Calculated properties

DFT-r2SCAN gives tetragonal In2AlN2Sb in I-4m2 an atomic volume of 18.4 Å³ per atom. r2SCAN+U predicts that rhombohedral MgCoF6 in R-3 has an atomic volume of 11.2 Å³ per atom. DFT-r2SCAN gives cubic LiIrAl2 in Fm-3m an atomic volume of 13.5 Å³ per atom. As measured, it has a volume of 13.54 Å³/atom (diffraction). r2SCAN+rVV10 predicts that trigonal Hg3RuS2F6 in P-3m1 has an atomic volume of 18.2 Å³ per atom. DFT-r2SCAN gives tetragonal CuZn in P4/nmm an atomic volume of 12.5 Å³ per atom. In experiments on CuZn (Pm-3m), the volume is 12.77 Å³/atom (diffraction). DFT-r2SCAN gives monoclinic KI2O5F in Pc an atomic volume of 18.8 Å³ per atom. r2SCAN+rVV10 predicts that rhombohedral Li2Mg2PN in R-3m has an atomic volume of 13.9 Å³ per atom. DFT-r2SCAN gives rhombohedral Re in R-3m an atomic volume of 14.7 Å³ per atom. Measurements on Re (P63/mmc) find a volume of 14.71 Å³/atom (diffraction). DFT (LDA) gives rhombohedral AgAl in R-3m an atomic volume of 15.8 Å³ per atom. In experiments on AgAl (R-3m), the volume is 17.18 Å³/atom (diffraction). DFT-PBEsol predicts that rock-salt RbF has an atomic volume of 22.1 Å³ per atom. Experiment gives it a volume of 22.43 Å³/atom (diffraction). DFT-r2SCAN predicts that FeSb2 in Pnnm has an atomic volume of 21.1 Å³ per atom. Measurements on it find a volume of 20.32 Å³/atom (diffraction). r2SCAN+rVV10 predicts that rhombohedral KAsTe2 in R-3m has an atomic volume of 31.7 Å³ per atom.